crystal	symmetry	case	experiment	functional	remark	highest zone-center phonon frequency [cm⁻¹]
Cd4Hg3S6Se	R3m	under 1 GPa	-	PBEsol	without LO-TO splitting	297
Cs3YF6	I4/mmm	-	-	r²SCAN	has imaginary modes; without LO-TO splitting	485
SrIn2O4	Pnma	-	-	PBEsol	without LO-TO splitting	587
C54 NbSi2	-	-	-	MACE-MPA-0 (machine-learned potential)	without LO-TO splitting	358
Sn2HgS3	I4/mmm	-	-	r2SCAN+rVV10	without LO-TO splitting	183
scheelite-type HfSiO4	I41/a	-	HfSiO4 (I41/amd): highest zone-centre phonon 1018 cm⁻¹ (Raman spectroscopy)	r²SCAN	without LO-TO splitting	900
LiTlThSe3	Cmcm	-	-	r2SCAN+rVV10	has imaginary modes; without LO-TO splitting	418
Mg5S4Te	I-4m2	+0.75% equibiaxial strain in (001)	-	SevenNet-0 (machine-learned potential)	without LO-TO splitting	336
BiSc3Te6	R3m	-	-	r2SCAN+rVV10	without LO-TO splitting	249
FeSi	Pm-3m	-	FeSi (cubic B20, P213): highest zone-centre phonon 454 cm⁻¹ (single crystal, 4 K, far-infrared reflectivity)	r²SCAN	without LO-TO splitting	335
Ti3VC2Sb2	P3m1	-	-	PBEsol	without LO-TO splitting	640
CaPb2F6	Immm	-	-	PBEsol	without LO-TO splitting	333
Cs2NaCdF6	Fm-3m	+3.6% equibiaxial strain in (001)	-	r²SCAN	without LO-TO splitting	425
C14 FeBe2	P63/mmc	-	-	r²SCAN	without LO-TO splitting	891
UNb3O10	Fddd	-	-	r2SCAN+U	has imaginary modes; without LO-TO splitting	967
C2H3AuClN	P21/m	-	-	rVV10	without LO-TO splitting	3023